| compound | symmetry | case | functional | VBM depth below vacuum [eV] | expt. |
|---|---|---|---|---|---|
| (110) triclinic CaGe<sub>2</sub>O<sub>5</sub> surface | - | - | DFT-r2SCAN | 6.89 | - |
| BaZrN2 | - | (100) film, about 10 Å thick | DFT-HSE06 | 3.16 | - |
| (110) SnPbSTe surface | #11 | film thickness 11.0 Å | TM | 4.44 | - |
| (001) SiS<sub>2</sub> surface | #137 | - | DFT-PBEsol | 5.53 | - |
| (101) Sr<sub>2</sub>CuO<sub>5</sub>C surface | #87 | Cu<sub>2</sub>O<sub>2</sub>-terminated, with O beneath, from the bulk band edges | DFT-HSE06 | 5.19 | - |
| SrMgGe | Pnma | (101) surface, ending in SrGe over Sr, from the bulk band edges | DFT-HSE06 | 2.61 | - |
| (101) BiCa<sub>2</sub> surface | #139 | terminated by a half layer of Ca, with Ca and Bi beneath, from the bulk band edges | DFT-HSE06 | 2.85 | - |
| (001) VPdKO<sub>4</sub> surface | #12 | - | r²SCAN+rVV10 | 4.00 | - |
| (010) Nb<sub>2</sub>Mg<sub>3</sub>O<sub>8</sub> surface | #64 | O-terminated, with MgNb beneath, from the bulk band edges | DFT-r2SCAN | 8.82 | - |
| (001) HfCrCuS<sub>4</sub> surface | #74 | Hf<sub>2</sub>S<sub>4</sub>-terminated, with Cu beneath, from the bulk band edges | DFT-r2SCAN | 5.39 | - |
| (010) C<sub>11</sub>H<sub>10</sub>Cl<sub>2</sub>CuIN<sub>2</sub>S<sub>2</sub> surface | #2 | HCl-terminated, with H beneath, from the bulk band edges | DFT-HSE06 | 5.63 | - |
| (110) pyrite-type SnO<sub>2</sub> surface | #205 | O-terminated, with Sn<sub>2</sub>O<sub>2</sub> beneath, from the bulk band edges | DFT-r2SCAN | 7.52 | SnO2 (rutile, P42/mnm): surface ionisation energy = 8.5 eV |